Simulation summary

DFT (r2SCAN) gives BaPt2Al [Pmmn, orthorhombic] an energy above the ground-state hull of 17 meV/atom, a cohesive energy of the solid of 5.23 eV per atom, a total DOS at the Fermi energy of 0.36 per eV per atom, a γ_band of 3.44 mJ/(mol K²), a calculated density of 9.68 g/cc and a formation energy with SOC of -0.950 eV per atom. DFT (r2SCAN) gives CaSnTeO6 [P312, trigonal] a 50 K vibrational entropy of 9.9 J/(mol K), a 100 K vibrational entropy of 37.8 J/(mol K), a 200 K vibrational entropy of 102.6 J/(mol K), a 298 K vibrational entropy of 161.1 J/(mol K), a 600 K vibrational entropy of 292.5 J/(mol K) and a 1000 K vibrational entropy of 401.4 J/(mol K). PET-OMAD-S (machine-learned potential) predicts that GeSi3O8 [C2/m, monoclinic] has a min. optical phonon freq. at Γ (imag. as negative) of 192.7 cm⁻¹, an isotropically averaged linear thermal expansion coefficient (TEC) at 300 K of 4.643 ppm/°C, a Grüneisen γ(300 K) of 1.207, a C_p(300 K) of 181.0 J/(mol K) and an entropy (298.15 K) of 116.38 J/(mol K). DFT (r2SCAN) predicts that Hf4MnGa3 [Pmm2, orthorhombic] has an energy above the ground-state hull of 71 meV/atom, a cohesive energy of the solid of 5.08 eV per atom, a total DOS at the Fermi energy of 0.59 per eV per atom, a γ_band of 11.12 mJ/(mol K²), a calculated density of 11.04 g/cc and a formation energy with SOC of -0.434 eV per atom. PBEsol+DMFT gives CoRhAs2 [P21/m, monoclinic] an electronic specific-heat coefficient γ of 8.120 mJ/(mol K²). r2SCAN+rVV10 gives niobium disulfide (NbS2) [P1, triclinic] an energy above the ground-state hull of 32 meV/atom, a cohesive energy of the solid of 5.50 eV per atom, a total DOS at the Fermi energy of 0.49 per eV per atom, a γ_band of 3.51 mJ/(mol K²) and a calculated density of 4.38 g/cc. Experiment gives NbS2 (phase not stated) a cohesive energy of 5.68 eV per atom and a Sommerfeld coefficient of 10.71 mJ/(mol K²). Experiment gives NbS2 (rhombohedral, R3m) a density of 4.4 g/cm³ (298 K). r2SCAN+rVV10 gives Tl3VSe4 [I-43m] an isochoric molar heat capacity at 50 K of 118.4 J/(mol K), an isochoric molar heat capacity at 100 K of 157.6 J/(mol K), an isochoric molar heat capacity at 200 K of 182.4 J/(mol K), an isochoric molar heat capacity at 298 K of 191.2 J/(mol K), an isochoric molar heat capacity at 600 K of 197.6 J/(mol K) and an isochoric molar heat capacity at 1000 K of 198.4 J/(mol K). PBEsol+DMFT predicts that Co4PtNi [P-6m2] has an electronic specific-heat coefficient γ of 105.24 mJ/(mol K²). DFT (r2SCAN) gives Cr6C3N [C2/m, monoclinic] an energy above the ground-state hull of 66 meV/atom, a cohesive energy of the solid of 4.97 eV per atom, a total DOS at the Fermi energy of 0.49 per eV per atom, a γ_band of 11.6 mJ/(mol K²) and a calculated density of 6.42 g/cc. DFT (r2SCAN) gives MgNiSi [Pnma, orthorhombic] an energy above the ground-state hull of 0.0 meV/atom, a cohesive energy of the solid of 4.11 eV per atom, a total DOS at the Fermi energy of 0.36 per eV per atom, a γ_band of 2.58 mJ/(mol K²) and a calculated density of 4.37 g/cc. r2SCAN+rVV10 gives La3GeS2 [P-3m1, trigonal] an energy above the ground-state hull of 57 meV/atom, a cohesive energy of the solid of 5.78 eV per atom, a total DOS at the Fermi energy of 0.40 per eV per atom, a γ_band of 5.64 mJ/(mol K²) and a calculated density of 5.62 g/cc. DFT (r2SCAN) predicts that VMn4Al3 [P4/mmm] has an energy above the ground-state hull of 50 meV/atom, a cohesive energy of the solid of 3.84 eV per atom, a total DOS at the Fermi energy of 0.45 per eV per atom, a γ_band of 8.40 mJ/(mol K²) and a calculated density of 5.20 g/cc. DFT (r2SCAN) predicts that Y3AgIn3Ge2 [P-62m] has an energy above the ground-state hull of 56 meV/atom, a cohesive energy of the solid of 3.99 eV per atom, a total DOS at the Fermi energy of 0.43 per eV per atom, a γ_band of 9.09 mJ/(mol K²) and a calculated density of 6.98 g/cc. r2SCAN+U predicts that ilmenite-type MnSnO3 [R-3] has an isochoric molar heat capacity at 50 K of 13.5 J/(mol K), an isochoric molar heat capacity at 100 K of 39.5 J/(mol K), an isochoric molar heat capacity at 200 K of 78.0 J/(mol K), an isochoric molar heat capacity at 298 K of 97.5 J/(mol K), an isochoric molar heat capacity at 600 K of 116.5 J/(mol K) and an isochoric molar heat capacity at 1000 K of 121.5 J/(mol K). DFT (r2SCAN) predicts that Ca2Rh [Fm-3m, cubic] has a 50 K vibrational entropy of 18.6 J/(mol K), a 100 K vibrational entropy of 49.8 J/(mol K), a 200 K vibrational entropy of 94.2 J/(mol K), a 298 K vibrational entropy of 122.7 J/(mol K), a 600 K vibrational entropy of 174.0 J/(mol K) and a 1000 K vibrational entropy of 212.1 J/(mol K). r2SCAN+U predicts that double perovskite Ca2FeOsO6 has an isochoric molar heat capacity at 50 K of 23 J/(mol K), an isochoric molar heat capacity at 100 K of 79 J/(mol K), an isochoric molar heat capacity at 200 K of 158 J/(mol K), an isochoric molar heat capacity at 298 K of 196 J/(mol K), an isochoric molar heat capacity at 600 K of 233 J/(mol K) and an isochoric molar heat capacity at 1000 K of 243 J/(mol K). r2SCAN+rVV10 predicts that Cd2TeSe [P-4m2, tetragonal] has a volume V at T = 300 K of 31.52 Å³ per atom, a theoretical density at a temperature of 300 K of 5.68 g/cc, a bulk modulus K_0 in the static approximation of 48 GPa, a bulk modulus B at 0 K of 47 GPa, a bulk modulus B at 300 K of 47 GPa and an isobaric heat capacity at 300 K of 97.2 J/(mol K). DFT (r2SCAN) gives Ba8Au3Si43 [R32, rhombohedral] an energy above the ground-state hull of 25 meV/atom, a cohesive energy of the solid of 4.45 eV per atom, a total DOS at the Fermi energy of 0.37 per eV per atom, a γ_band of 47.5 mJ/(mol K²), a calculated density of 4.27 g/cc and a formation energy with SOC of -0.251 eV per atom. DFT (r2SCAN) gives CaIn2 [P63/mmc] a 50 K vibrational entropy of 17.7 J/(mol K), a 100 K vibrational entropy of 49.5 J/(mol K), a 200 K vibrational entropy of 94.5 J/(mol K), a 298 K vibrational entropy of 123.0 J/(mol K), a 600 K vibrational entropy of 174.3 J/(mol K) and a 1000 K vibrational entropy of 212.4 J/(mol K). DFT (r2SCAN) gives Zr3Ni5 [Cmcm, orthorhombic] an energy above the ground-state hull of 33 meV/atom, a cohesive energy of the solid of 5.46 eV per atom, a total DOS at the Fermi energy of 0.68 per eV per atom, a γ_band of 12.80 mJ/(mol K²) and a calculated density of 7.98 g/cc. DFT (PBEsol) predicts that tellurium dioxide (TeO2) [Fdd2, orthorhombic] (remark: doubtful: it relaxed to a cell whose proportions differ from the given one's by over 8%) has a min. optical phonon freq. at Γ (imag. as negative) of 139.5 cm⁻¹, an isotropically averaged linear thermal expansion coefficient (TEC) at 300 K of 16.46 ppm/°C, a Grüneisen γ(300 K) of 0.707, a C_p(300 K) of 59.85 J/(mol K) and an entropy (298.15 K) of 69.96 J/(mol K). In experiments on TeO2 (P41212), the heat capacity is 63.9 J/(mol K) (298 K) and the standard entropy is 17.7 cal/(mol K) (298 K). In experiments on TeO2 (P43212), the Grüneisen parameter is 0.9 (295 K, from thermal expansion and heat capacity). In experiments on TeO2 (amorphous), the linear thermal expansion coefficient is 15.5 10⁻⁶/K (glass, below glass transition). r2SCAN+U gives NiVO4 [C2/m, monoclinic] an isochoric molar heat capacity at 50 K of 10.8 J/(mol K), an isochoric molar heat capacity at 100 K of 39.0 J/(mol K), an isochoric molar heat capacity at 200 K of 84.6 J/(mol K), an isochoric molar heat capacity at 298 K of 108.6 J/(mol K), an isochoric molar heat capacity at 600 K of 136.2 J/(mol K) and an isochoric molar heat capacity at 1000 K of 144.6 J/(mol K). DFT (r2SCAN) gives CrCoRuSi [F-43m] an energy above the ground-state hull of 84 meV/atom, a cohesive energy of the solid of 5.13 eV per atom, a total DOS at the Fermi energy of 0.49 per eV per atom, a γ_band of 4.64 mJ/(mol K²) and a calculated density of 8.35 g/cc. PBEsol+DMFT gives Zr2TiWN4 [C2/m] (-1.5% biaxial strain in the (100) plane) an electronic specific-heat coefficient γ of 5.400 mJ/(mol K²).